Calculated properties

Q: What does r²SCAN give for titanium tantalum carbide (Ti₃Ta₂C₄) (space group C2/m, monoclinic)?
A: The shear modulus G is 155 GPa and the E is 381 GPa.

Task: estimate the DD-RSH-CAM with spin-orbit coupling result for CaCd2P2 (space group P-3m1).
Answer: calculated E_gap 1.62 eV
As measured, CaCd2P2 (P-3m1) has a band gap of 1.58 eV (powder, photoluminescence).

Q: What does r2SCAN+U shifted to the HSE06 gap give for sodium uranium fluoride (Na₃UF₇) (space group Cm, monoclinic)?
A: The long-wavelength index of refraction is 1.43, the optical dielectric constant is 2.04, the real part of the complex refractive index at 589 nm is 1.44, the long-wavelength birefringence is 0.017, the birefringence at a wavelength of 589 nm is 0.018 and the reciprocal dispersive power is 69.

Task: estimate the r2SCAN+rVV10 result for Cs₂MgSiS₄ (space group Fddd, orthorhombic).
Answer: me*[100] 0.32 m_e, electron effective mass me* along the b direction 0.35 m_e and electron effective mass along c 0.44 m_e

Task: estimate the r2SCAN with HSE06 band edges result for O vacancy in MgBeO2 (space group Pna21) (site 4a at 0.11 0.15 0.43) (remark: further charges may be stable).
Answer: emission linewidth at 300 K for electron capture by the +2 charge state 0.78 eV

Q: What does r²SCAN give for SrRh(PO₄)₂ (space group C2/m, monoclinic)?
A: The average net Bader charge per Sr atom is 1.73 e, the average net Bader charge per Rh atom is 1.79 e, the average net Bader charge per P atom is 3.86 e and the average net Bader charge per O atom is -1.41 e.

Task: estimate the MACE-MPA-0 (machine-learned potential) result for magnesium cadmium zinc oxide (MgCd₂Zn₂O₅) (space group C222₁, orthorhombic).
Answer: ΔHf -1.62 eV per atom

Task: estimate the r2SCAN + spin-orbit coupling result for mobile electrons in SiSeS (space group Ima2, orthorhombic).
Answer: thermoelectric power (TEP) at 600 K with doping of 1e+18 per cubic centimetre -603 uV/K, thermoelectric power (TEP) at 600 K with doping of 1e+19 per cubic centimetre -406 uV/K, thermoelectric power (TEP) at 600 K with doping of 1e+20 per cubic centimetre -213 uV/K and thermoelectric power (TEP) at 600 K with doping of 1e+21 per cubic centimetre -70 uV/K

Q: What does r²SCAN give for CaRhIn intermetallic (space group Pnma, orthorhombic)?
A: The principal component of the electric field gradient at the indium site is -6.37 ×10²¹ V/m², the EFG asymmetry parameter η at the In site is 0.31, the magnitude of e²qQ/h at the In site is 119 MHz and the highest NQR transition frequency for In is 19.7 MHz.

Task: estimate the r²SCAN result for ZrV2B6 (space group P6/mmm) (on the lattice of NbV2B6).
Answer: density of states N(E) averaged over approximately EF ± 0.2 eV 0.332 states/eV per atom

Q: What does LDA give for yttrium nickel phosphide (YNiP₂) (space group I-4m2, tetragonal)?
A: The atomic volume is 15.8 Å3/atom.

Task: estimate the r²SCAN result for CuSi₂BS₆ (space group I-42d, tetragonal).
Answer: atomic volume 18.2 Å3/atom

Q: What does r²SCAN give for Na₂Pd₃Sn₂ intermetallic (space group R-3m, rhombohedral)?
A: The calculated E_gap is 0.00 eV.

Task: estimate the r²SCAN result for Y2ZnNi3 (space group R-3m).
Answer: minimum optical phonon frequency ω_min at the Γ point (imaginary modes negative) 52.20 cm^-1

Task: estimate the r²SCAN result for a thin film exposing the (111) face of YbSn₃ intermetallic (~11 Å thick, outermost Sn replaced by Ge).
Answer: density of states N(E) averaged over approximately EF ± 0.2 eV 0.424 states/eV per atom

Task: estimate the r²SCAN result for Sc2HfPd2Sn (space group I41/amd).
Answer: volumetric mass density 8.43 g/cm³, formation energy ΔEcp relative to the most competing phases 97 meV per atom, E_coh 5.01 eV per atom and total density of states (TDOS) at EF 0.37 per eV per atom

Task: estimate the r²SCAN result for potassium lithium aluminum fluoride (K₂LiAl₃F₁₂) (space group R-3m, rhombohedral).
Answer: K 3p electron count per atom (filled states) 6.0, K 3p-band center vs. VBM (occupied states) -10.01 eV, Al 3p electron count per atom (filled states) 0.5, Al 3p-band center vs. VBM (occupied states) -3.60 eV, F 2p electron count per atom (filled states) 5.7 and F 2p-band center vs. VBM (occupied states) -1.87 eV

Task: estimate the r2SCAN+rVV10 result for BaIr₂In₃ intermetallic (space group Cmcm, orthorhombic).
Answer: volumetric mass density 10.36 g/cm³, formation energy ΔEcp relative to the most competing phases 9 meV per atom, E_coh 4.62 eV per atom and total density of states (TDOS) at EF 0.46 per eV per atom

Q: What does LDA give for TiTcPtAl intermetallic (space group F-43m, cubic)?
A: The K0 is 238 GPa.

Q: What does r2SCAN+rVV10 give for the (0001) face of barium copper silicide (Ba₂CuSi₃) (space group P6/mmm, hexagonal)?
A: The surface formation energy is 1.13 J/m².

Task: estimate the PET-OMAD-S (machine-learned potential) result for Zr2Pt2GaSb (space group I-42d) (+1.6% uniaxial strain along [110]).
Answer: atomic volume 20.4 Å3/atom

Q: What does r²SCAN give for the (100) face of Mn₃Co₄Ga intermetallic (space group I4/mmm, tetragonal) (slab: large)?
A: The adsorption energy E_ads of C at the r2SCAN level is 1.08 eV, the DFT-r2SCAN CO adsorption energy is -2.09 eV and the r2SCAN adsorption energy of C relative to that of CO is 3.17 eV.

Q: What does r2SCAN with HSE06 band edges give for interstitial As in Ga27As26N (space group P1)?
A: The ε(+/0) − Ev is 0.08 eV and the Ec − ε(+/0) is 0.99 eV.

Task: estimate the r²SCAN result for Sr4Ir2In3 (space group C2/m).
Answer: elastic constant C11 51.0 GPa, elastic constant C12 38.0 GPa, elastic constant C13 19.7 GPa, elastic constant C22 85.3 GPa, elastic constant C23 29.3 GPa and elastic constant C33 60.1 GPa

Q: What does r2SCAN+rVV10 give for R-3m PtCoO2(0001) on Pm-3m PrHg(111)?
A: The work of separation (WoS) is 4.53 J/m², the shortest distance across the interface is 2.76 angstrom and the Φ(PtCoO₂) − Φ(PrHg) is 3.01 eV.

Q: What does r2SCAN+rVV10 give for La₅P₄O (space group I4, tetragonal)?
A: The hyperbolic spectral bandwidth Δ(ħω) is 0.00 eV and the average interband contribution to Im(ε) in the 800–2500 nm range is 3.1.

Task: estimate the r²SCAN result for Zr3NiIrCuAl3 (space group P-6).
Answer: principal component of the electric field gradient at the zirconium site 4.43 ×10²¹ V/m², EFG asymmetry parameter η at the Zr site 0.09, magnitude of e²qQ/h at the Zr site 18.8 MHz, highest NQR transition frequency for Zr 5.64 MHz, principal component of the electric field gradient at the nickel site 2.80 ×10²¹ V/m² and EFG asymmetry parameter η at the Ni site 0.00

Task: estimate the r²SCAN result for the Hf–vacancy complex (Hf_In–V_In) in IGZO (space group P2/m, monoclinic) (ordered alloy) (remark: Hf_In–v_In can rearrange into a lower defect).
Answer: pair binding energy for Hf_In⁺ + V_In²⁻ ⇌ (Hf_In–V_In)⁻ (isolated defects minus complex) 1.14 eV and pair binding energy for Hf_In⁺ + V_In³⁻ ⇌ (Hf_In–V_In)²⁻ (isolated defects minus complex) 1.40 eV

Task: estimate the r²SCAN result for Pd₅Pt₄Au intermetallic (space group P4/mmm, tetragonal).
Answer: resistivity–mean free path product along the worst axis 11.7 ×10⁻¹⁶ Ω m² and current spin polarization 10 %

Task: estimate the r²SCAN result for LaScZn₄ intermetallic (space group P6/mmm, hexagonal).
Answer: hyperbolic spectral bandwidth Δ(ħω) 0.00 eV and average interband contribution to Im(ε) in the 800–2500 nm range 31

Q: What does r²SCAN give for Ca4Al6O12S (space group I-43m)?
A: The powder d_eff is 0.47 pm/V, the maximum second-order NLO coefficient d for co-polarized fundamental and SH waves is 0.65 pm/V, the index of refraction is 1.636 and the Miller δ is 0.101 pm/V.

Task: estimate the r²SCAN result for calcium platinum copper arsenide (Ca₂Pt₃CuAs₄) (space group P-4m2, tetragonal).
Answer: hyperbolic spectral bandwidth Δ(ħω) 0.00 eV and average interband contribution to Im(ε) in the 800–2500 nm range 33